DFT results

rutile GeO2 in P42/mnm, +0.5% biaxial strain in the (001) plane; optB86b-vdW; volume per atom: 10 Å³ per atom [experimental value: unstrained GeO2 (P42/mnm): volume = 9.23 Å³/atom (diffraction)]
Ba2 Cr1 Mo1 O6 in I4/mmm, No. 139; r2SCAN+U; volume per atom: 13 Å³ per atom
Sc5MnGe3 in P63/mcm; DFT-r2SCAN; volume per atom: 19 Å³ per atom
O2 Rb1 V1 in I$\bar{4}$2d, No. 122; DFT-r2SCAN; volume per atom: 17 Å³ per atom
hafnium silicate (HfSiO$_4$) in F$\bar{4}$3m, No. 216; DFT-PBE; volume per atom: 23 Å³ per atom [experimental value: HfSiO4 (I41/amd): volume = 10.73 Å³/atom (diffraction)]
As2 Li4 Sr1 in R$\bar{3}$m, No. 166; DFT-PBE; volume per atom: 19 Å³ per atom
SrMnP2 in P21/m; DFT-r2SCAN; volume per atom: 22 Å³ per atom
Al in Fm-3m, at 3 GPa; DFT-r2SCAN; volume per atom: 15 Å³ per atom [experimental value: Al (Fm-3m) at ambient pressure: volume = 16.41 Å³/atom (diffraction)]
Na7Lu3Ti2O12 in C2/m; DFT-HSE06; volume per atom: 12 Å³ per atom
silica (SiO$_2$) in I$\bar{4}$m2, No. 119; r2SCAN+rVV10; volume per atom: 15 Å³ per atom [experimental value: SiO2 (P3221): volume = 13.03 Å³/atom (diffraction)]
Ta in Im-3m, at 3 GPa; MACE-MPA-0 (machine-learned potential); volume per atom: 18 Å³ per atom [experimental value: Ta (Im-3m) at ambient pressure: volume = 18.06 Å³/atom (diffraction)]
Ti7C4O4 in P-3m1; r2SCAN+rVV10; volume per atom: 10 Å³ per atom
rock-salt yttrium monosulfide, +1.6% biaxial strain in the (001) plane; DFT-PBE; volume per atom: 22 Å³ per atom [experimental value: unstrained YS (Fm-3m): volume = 20.65 Å³/atom (diffraction)]
As2 Cd1 Te5 Tl2 in P3m1, No. 156; r2SCANh; volume per atom: 32 Å³ per atom
Al8 Cu4 Gd1 in I4/mmm, No. 139; DFT-r2SCAN; volume per atom: 15 Å³ per atom
BaSrMn4P4 in P4/mmm; DFT-r2SCAN; volume per atom: 21 Å³ per atom